1. monoclinic LiMnInBr$_{4}$ (#11): HSE06 sizes of the largest moments within atomic spheres (Mn) 4.43 μB
2. trigonal HfCoCuAl (#164): r2SCAN nearest neighbours (Cu–Al) 2.47 Å, nearest neighbours (Co–Al) 2.50 Å, nearest neighbours (Hf–Co) 2.61 Å
3. trigonal CsTl$_{2}$Bi$_{2}$Cl$_{9}$ (#164): r2SCAN+rVV10 field gradient Vzz (Cs) 0.97 ×10²¹ V/m², field gradient's asymmetry (Cs) 0.00, quadrupole coupling size (Cs) 0.081 MHz, highest NQR line (Cs) 0.017 MHz, field gradient Vzz (Tl) -2.88 ×10²¹ V/m², field gradient's asymmetry (Tl) 0.00
4. monoclinic Cu$_{4}$Al$_{2}$InBS$_{8}$ (#5), (001) biaxial strain, ε$_{∥}$ = +1%, ε$_{⊥}$ = 0: r2SCAN hole mass (harmonic mean over directions) 0.927 m_e, energy relative to the unstrained cell 2.081 meV/atom, mean in-plane stress, positive in tension 1.994 GPa
5. rhombohedral Cs$_{2}$SrAs$_{2}$O$_{6}$ (#166): r2SCAN + spin-orbit coupling valence spin splitting 0.00 meV, valence spin splitting coefficient α 0.00 eV Å, conduction spin splitting 0.00 meV, conduction spin splitting coefficient α 0.00 eV Å
6. CsPdI2Br6 (C2): r2SCAN+rVV10 field gradient Vzz (Cs) -8.74 ×10²¹ V/m², field gradient's asymmetry (Cs) 0.01, quadrupole coupling size (Cs) 0.725 MHz, highest NQR line (Cs) 0.155 MHz, field gradient Vzz (I) 163 ×10²¹ V/m², field gradient's asymmetry (I) 0.05
7. monoclinic Ta$_{2}$MoAlN$_{2}$ (#11), neutral N monovacancy (next to 1 Mo and 5 Ta), cell size N$_{atoms}$ = 24: HISS density of states within about 0.4 eV of the Fermi level 0.235 states/eV per atom
8. PtSi (Pmmn): r2SCAN volume 15.0 Å³ per atom; vs experiment: PtSi (Pnma): volume 14.79 Å³/atom (diffraction)
9. monoclinic Li$_{2}$UZr$_{2}$S$_{6}$ (#12): r2SCAN volume 20.7 Å³ per atom
10. tetragonal Fe$_{2}$Pt$_{5}$Zn (#139), same cell size and shape as Fe$_{2}$Ni$_{5}$Zn: PBEsol magnetic moment 0.45 μB per atom
11. amorphous In72Mg28 oxide: r2SCAN (remark: a learned potential made the glass) static dielectric constant 14.692
12. orthorhombic Cs$_{3}$SbS$_{4}$ (#62): r2SCAN+rVV10 mean Bader charge (Cs) 0.82 e, mean Bader charge (Sb) 1.64 e, mean Bader charge (S) -1.02 e
13. monoclinic KPt$_{2}$Ge$_{2}$ (#15): Eliashberg theory (on r2SCAN's linear response, with PBEsol's spin-orbit correction) Sommerfeld coefficient γ in r2SCAN, with any correction for spin-orbit coupling 5.01 mJ/(mol K²), superconducting temperature by anisotropic Eliashberg theory in r2SCAN, with any correction for spin-orbit coupling 0.4 K, electron-phonon coupling λ 0.454, superconducting temperature by isotropic Eliashberg theory in r2SCAN, with any correction for spin-orbit coupling 0.4 K, London penetration depth without defects in r2SCAN, with any correction for spin-orbit coupling 78 nm, coherence length without defects in r2SCAN, with any correction for spin-orbit coupling 1261 nm
14. tetragonal TiPd$_{2}$Pt$_{9}$ (#123): r2SCAN (remark: metallic, and in good metals electrons carry most of the heat) bulk over shear modulus 3.15, longitudinal sound speed 4.40 km/s, transverse sound speed 2.07 km/s, mean sound speed 2.33 km/s, Debye temperature 281 K, minimum lattice thermal conductivity 0.78 W/(m K)
15. orthorhombic AuCu$_{3}$ (#47): PBEsol volume 12.8 Å³ per atom; vs experiment: AuCu3 (Pm-3m): volume 13.08 Å³/atom (diffraction)
16. tetragonal Zr$_{2}$TiPd (#123): r2SCAN bulk modulus 117 GPa
17. (110) trirutile ZnTa$_{2}$O$_{6}$ surface: r2SCAN surface ionization energy 7.88 eV
18. monoclinic Ba$_{2}$SbO$_{2}$SI (#11): r2SCAN+rVV10 energy above hull 0.0 meV/atom, cohesive energy 4.72 eV/atom, density 5.21 g/cm³, formation energy with spin-orbit coupling -2.216 eV/atom
19. tetragonal BaPd$_{2}$GeSe$_{4}$ (#121): r2SCAN+rVV10 interband ε2 (0.5 eV) 28, interband ε2 (0.75 eV) 18, interband ε2 (1 eV) 11, interband ε2 (1.25 eV) 5.7, interband ε2 (1.5 eV) 10, interband ε2 (2 eV) 7.2
20. tetragonal MgCu$_{4}$Au$_{5}$ (#123): r2SCAN (remark: metallic, and in good metals electrons carry most of the heat) bulk over shear modulus 5.60, longitudinal sound speed 3.49 km/s, transverse sound speed 1.33 km/s, mean sound speed 1.50 km/s, Debye temperature 181 K, minimum lattice thermal conductivity 0.56 W/(m K)
21. triclinic Fe$_{13}$Si$_{2}$ (#2): r2SCAN (remark: metallic, and in good metals electrons carry most of the heat) bulk over shear modulus 2.29, longitudinal sound speed 6.00 km/s, transverse sound speed 3.15 km/s, mean sound speed 3.53 km/s, Debye temperature 465 K, minimum lattice thermal conductivity 1.3 W/(m K)
22. crystalline Pt$_{3}$Al/amorphous ZrO$_{2}$, interfacial oxygen 7 nm⁻²: r2SCAN (remark: a learned potential made the glass; this method failed its lab check) effective work function 5.623 eV
23. tetragonal Rb$_{2}$AgAlH$_{6}$ (#139): r2SCAN shifted to the HSE06 gap refractive index at long wavelengths 2.01, electronic permittivity 4.04, refractive index at 589 nm 2.12, birefringence at long wavelengths 0.004, birefringence at 589 nm 0.009, onset of direct absorption at 1 per μm 3.10 eV
24. orthorhombic CaGe$_{3}$S$_{4}$ (#63): r2SCAN + spin-orbit coupling valence spin splitting 0.00 meV, valence spin splitting coefficient α 0.00 eV Å, conduction spin splitting 0.00 meV, conduction spin splitting coefficient α 0.00 eV Å
25. monoclinic Y$_{4}$TiF$_{16}$ (#4): r2SCAN+rVV10 volume 12.9 Å³ per atom
26. hexagonal Y$_{8}$Ru (#189): r2SCAN mean spins with what they induce (Ru) 0.18 μB
27. cubic In$_{4}$Bi$_{3}$P (#215): PBEsol bulk modulus 41 GPa
28. Y4Sb2AsS (P2/m): r2SCAN+rVV10 elastic constant (C46) 19.1 GPa
29. YSi3N5 (P212121), Zr on Y's site: r2SCAN with HSE06 band edges emission width at 300 K (hole capture at charge 0) 0.53 eV
30. hexagonal WMoS$_{4}$ (#187), Re atom occupying a W lattice site, in the growth limit that most favours this defect: r2SCAN+rVV10 with HSE06 band edges formation energy with Fermi level at valence band top (charge +1) -0.01 eV, formation energy with Fermi level at valence band top (charge 0) 1.08 eV, formation energy with Fermi level at valence band top (charge -1) 2.75 eV
31. tetragonal Mg$_{2}$Ag$_{6}$Al (#136): r2SCAN formation energy -0.13 eV per atom
32. cubic Mg$_{6}$SnO$_{8}$ (#225), N atom occupying an O lattice site, Wyckoff 24e, x = 0.24, y = 0, z = 0: r2SCAN with HSE06 band edges (remark: The perfect crystal gains by a distortion that a defect or a carrier set off in another calculation, so it is probably unstable at 0 K, and these numbers are for the undistorted form) zero phonon line (electron capture at charge 0) 3.10 eV